{"formula": "Ca₂MgAsP", "sg": "Cmc2₁", "xc": "r2SCAN", "band gap pressure coefficient [meV/GPa]": -84.5, "calculated bandgap volume deformation potential αV [eV]": 3.94, "calculated aV (lowest direct gap) [eV]": 3.26, "K [GPa]": 46.6}
{"formula": "AgSbS₃", "sg": "R-3", "xc": "r2SCAN+rVV10", "band gap pressure coefficient [meV/GPa]": 20.3, "calculated bandgap volume deformation potential αV [eV]": -0.73, "calculated aV (lowest direct gap) [eV]": -1.37, "K [GPa]": 36.1}
{"formula": "MgZnZrO4", "sg": "Imma", "xc": "r2SCAN", "band gap pressure coefficient [meV/GPa]": 18.6, "calculated bandgap volume deformation potential αV [eV]": -2.81, "calculated aV (lowest direct gap) [eV]": -2.73, "K [GPa]": 151}
{"formula": "cubic KSbF₆", "xc": "r2SCAN", "band gap pressure coefficient [meV/GPa]": 20.2, "calculated bandgap volume deformation potential αV [eV]": -0.40, "calculated aV (lowest direct gap) [eV]": -0.82, "K [GPa]": 19.8}
{"formula": "CaPdGeO5", "sg": "C2/c", "xc": "r2SCAN", "band gap pressure coefficient [meV/GPa]": 7.5, "calculated bandgap volume deformation potential αV [eV]": -0.85, "calculated aV (lowest direct gap) [eV]": -1.57, "K [GPa]": 114}
{"formula": "CaZnOS", "sg": "Cmc21", "xc": "r2SCAN", "band gap pressure coefficient [meV/GPa]": 55.5, "calculated bandgap volume deformation potential αV [eV]": -4.30, "calculated aV (lowest direct gap) [eV]": -4.30, "K [GPa]": 77.5}
{"formula": "KMnBr₃ (potassium manganese bromide)", "sg": "Pnma", "xc": "r2SCAN+U+rVV10", "band gap pressure coefficient [meV/GPa]": -90.8, "calculated bandgap volume deformation potential αV [eV]": 2.23, "calculated aV (lowest direct gap) [eV]": 1.90, "d ln μ/d ln V of the magnetic moment μ": 0.01, "K [GPa]": 24.5}
{"formula": "Sr₄MgRe₂O₁₂ (strontium magnesium rhenium oxide)", "sg": "R-3m", "xc": "r2SCAN", "band gap pressure coefficient [meV/GPa]": 6.3, "calculated bandgap volume deformation potential αV [eV]": -0.75, "calculated aV (lowest direct gap) [eV]": -0.93, "K [GPa]": 119}
{"formula": "double perovskite Ba₂ScSbO₆", "xc": "r2SCAN", "band gap pressure coefficient [meV/GPa]": 59.6, "calculated bandgap volume deformation potential αV [eV]": -9.17, "calculated aV (lowest direct gap) [eV]": -9.21, "K [GPa]": 154}
{"formula": "TlAlF₄ (thallium aluminum fluoride)", "sg": "P4/mmm", "xc": "r2SCAN", "band gap pressure coefficient [meV/GPa]": 1.2, "calculated bandgap volume deformation potential αV [eV]": -0.08, "calculated aV (lowest direct gap) [eV]": 0.64, "K [GPa]": 65.9}
{"formula": "MgFeCrO₄ (magnesium iron chromium oxide)", "sg": "Imma", "xc": "r2SCAN+U", "band gap pressure coefficient [meV/GPa]": -10.8, "calculated bandgap volume deformation potential αV [eV]": 1.95, "calculated aV (lowest direct gap) [eV]": 1.95, "d ln μ/d ln V of the magnetic moment μ": 0.15, "K [GPa]": 180}
{"formula": "SrPtTeO₆", "sg": "P312", "xc": "r2SCAN", "band gap pressure coefficient [meV/GPa]": 20.2, "calculated bandgap volume deformation potential αV [eV]": -1.98, "calculated aV (lowest direct gap) [eV]": -2.60, "K [GPa]": 98.1}
{"formula": "Sr₃Fe₂O₅Cl₂", "sg": "I4/mmm", "xc": "r2SCAN+U", "band gap pressure coefficient [meV/GPa]": 2.3, "calculated bandgap volume deformation potential αV [eV]": -0.15, "calculated aV (lowest direct gap) [eV]": -0.24, "d ln μ/d ln V of the magnetic moment μ": 0.04, "K [GPa]": 65.4}
{"formula": "CsPrCdTe₃ (cesium praseodymium cadmium telluride)", "sg": "Cmcm", "xc": "r2SCAN+rVV10", "remark": "4f levels left out", "band gap pressure coefficient [meV/GPa]": -115, "calculated bandgap volume deformation potential αV [eV]": 2.19, "calculated aV (lowest direct gap) [eV]": 0.98, "K [GPa]": 18.9}
{"formula": "MoSe₂ (molybdenum selenide)", "sg": "P-6m2", "xc": "r2SCAN+rVV10", "band gap pressure coefficient [meV/GPa]": -111, "calculated bandgap volume deformation potential αV [eV]": 3.15, "calculated aV (lowest direct gap) [eV]": -0.85, "K [GPa]": 28.4, "experiment": "MoSe2 (2H, P63/mmc): bulk modulus = 45.7 GPa (high-pressure X-ray diffraction)"}
{"formula": "Na2PdP2O7", "sg": "C2/c", "xc": "r2SCAN", "band gap pressure coefficient [meV/GPa]": 17.2, "calculated bandgap volume deformation potential αV [eV]": -0.77, "calculated aV (lowest direct gap) [eV]": -1.02, "K [GPa]": 45.0}
{"formula": "Mg₂Te₂O₇", "sg": "Cm", "xc": "r2SCAN", "band gap pressure coefficient [meV/GPa]": 50.6, "calculated bandgap volume deformation potential αV [eV]": -3.76, "K [GPa]": 74.3}
{"formula": "V₃MoO₆ (vanadium molybdenum oxide)", "sg": "R3", "xc": "r2SCAN+U", "band gap pressure coefficient [meV/GPa]": -14.2, "calculated bandgap volume deformation potential αV [eV]": 3.07, "calculated aV (lowest direct gap) [eV]": 3.05, "d ln μ/d ln V of the magnetic moment μ": 0.39, "K [GPa]": 216}
{"formula": "La₂MgGeO₆", "sg": "R-3", "xc": "r2SCAN", "band gap pressure coefficient [meV/GPa]": 1.8, "calculated bandgap volume deformation potential αV [eV]": -0.29, "calculated aV (lowest direct gap) [eV]": 0.13, "K [GPa]": 168}
{"formula": "Sr3TeO6", "sg": "P21/c", "xc": "r2SCAN", "band gap pressure coefficient [meV/GPa]": 68.8, "calculated bandgap volume deformation potential αV [eV]": -7.75, "calculated aV (lowest direct gap) [eV]": -7.95, "K [GPa]": 113}
{"formula": "Rb₂TaSBr₅", "sg": "I4mm", "xc": "r2SCAN+rVV10", "band gap pressure coefficient [meV/GPa]": -84.9, "calculated bandgap volume deformation potential αV [eV]": 1.49, "calculated aV (lowest direct gap) [eV]": 1.60, "K [GPa]": 17.5}
{"formula": "Na₃Ca₂TaO₆ (sodium calcium tantalum oxide)", "sg": "Fddd", "xc": "r2SCAN", "band gap pressure coefficient [meV/GPa]": 9.5, "calculated bandgap volume deformation potential αV [eV]": -0.88, "calculated aV (lowest direct gap) [eV]": -0.59, "K [GPa]": 92.7}
{"formula": "Sr₂BiInS₅ (strontium bismuth indium sulfide)", "sg": "Cmc2₁", "xc": "r2SCAN+rVV10", "band gap pressure coefficient [meV/GPa]": -7.5, "calculated bandgap volume deformation potential αV [eV]": 0.37, "calculated aV (lowest direct gap) [eV]": -0.28, "K [GPa]": 48.9}
{"formula": "CuMgGeO4", "sg": "Imma", "xc": "r2SCAN", "band gap pressure coefficient [meV/GPa]": -6.3, "calculated bandgap volume deformation potential αV [eV]": 1.07, "calculated aV (lowest direct gap) [eV]": 0.81, "d ln μ/d ln V of the magnetic moment μ": 0.08, "K [GPa]": 169}
{"formula": "TbB3O6", "sg": "Pbcn", "xc": "r2SCAN", "remark": "4f levels left out", "band gap pressure coefficient [meV/GPa]": 87.2, "calculated bandgap volume deformation potential αV [eV]": -11.0, "K [GPa]": 126}
{"formula": "PtO2", "sg": "P63mc", "xc": "r2SCAN+rVV10", "band gap pressure coefficient [meV/GPa]": -28.0, "calculated bandgap volume deformation potential αV [eV]": 1.64, "calculated aV (lowest direct gap) [eV]": 0.33, "K [GPa]": 58.4, "experiment": "PtO2 (Pa-3): bulk modulus = 314 GPa"}
{"formula": "S₄I₂O₁₅", "sg": "P1", "xc": "r2SCAN+rVV10", "band gap pressure coefficient [meV/GPa]": -80.4, "calculated bandgap volume deformation potential αV [eV]": 1.74, "calculated aV (lowest direct gap) [eV]": 1.58, "K [GPa]": 21.7}
{"formula": "Cs₃GeF₇", "sg": "P4/mbm", "xc": "r2SCAN", "band gap pressure coefficient [meV/GPa]": 84.5, "calculated bandgap volume deformation potential αV [eV]": -2.20, "calculated aV (lowest direct gap) [eV]": -2.20, "K [GPa]": 26.0}
{"formula": "Ba₂CrS₄ (barium chromium sulfide)", "sg": "Pnma", "xc": "r2SCAN+rVV10", "band gap pressure coefficient [meV/GPa]": -51.5, "calculated bandgap volume deformation potential αV [eV]": 2.09, "d ln μ/d ln V of the magnetic moment μ": 0.18, "K [GPa]": 40.6}
{"formula": "KMgSb (potassium magnesium antimonide)", "sg": "P4/nmm", "xc": "r2SCAN+rVV10", "band gap pressure coefficient [meV/GPa]": 14.0, "calculated bandgap volume deformation potential αV [eV]": -0.37, "calculated aV (lowest direct gap) [eV]": -0.55, "K [GPa]": 26.6}
{"formula": "La2ZnTiO6", "sg": "R-3", "xc": "r2SCAN", "band gap pressure coefficient [meV/GPa]": -4.6, "calculated bandgap volume deformation potential αV [eV]": 0.78, "calculated aV (lowest direct gap) [eV]": 0.98, "K [GPa]": 171}
{"formula": "Bi₂ZnO₄ (bismuth zinc oxide)", "sg": "C2/m", "xc": "r2SCAN+rVV10", "band gap pressure coefficient [meV/GPa]": -23.2, "calculated bandgap volume deformation potential αV [eV]": 1.18, "calculated aV (lowest direct gap) [eV]": 1.38, "K [GPa]": 50.7}